First-principles data

ZnMg$_5$O$_6$ in P-3m1, trigonal, +1.5% (0001) biaxial strain
functional: rigid-ion Morse (force field)
volume: 9.6 Å³/atom

ZnLaSi in P6$_3$/mmc, hexagonal
functional: r²SCAN
volume: 22.5 Å³/atom

Pu3I7Br in P3m1
functional: r²SCAN+rVV10
volume: 43.0 Å³/atom

HfGaNaCl$_6$ in P-31c, trigonal
functional: r²SCAN+rVV10
volume: 27.1 Å³/atom

CsCl-type RhIn in Pm-3m
functional: PBEsol
volume: 16.2 Å³/atom
measured: volume 16.32 Å³/atom (diffraction)

C$_6$H$_{12}$O$_4$·H$_2$O in C2, monoclinic
functional: r²SCAN+rVV10
volume: 7.5 Å³/atom
measured: volume 7.92 Å³/atom (296 K, diffraction)

AuCu$_2$Si in Pnma, orthorhombic
functional: r²SCAN
volume: 14.1 Å³/atom

LaSrAsS in R3m, rhombohedral
functional: MACE-MPA-0+D3(BJ) (machine-learned potential)
volume: 28.0 Å³/atom